crystal	space group	system	method	result	expt.
ZnS	P3m1	substitutional Sc impurity at the Zn site (Sc_Zn) (site 1 of 8), 1 of 24 replaced	HSE06	theoretical largest energy gap near the Fermi level 3.151 eV; theoretical HOMO-LUMO energy gap ΔEHL 0.000 eV; net magnetic moment of the simulation cell (spin only) 1 μB; maximum atom-resolved spin moment 0.378 μB	undoped ZnS (sphalerite, F-43m): band gap = 3.6 eV
SrY2O4	I41/amd	-	SCAN	theoretical largest energy gap near the Fermi level 4.273 eV; theoretical HOMO-LUMO energy gap ΔEHL 4.273 eV	SrY2O4 (Pnma): band gap = 6.1 eV (vacuum-ultraviolet reflectance)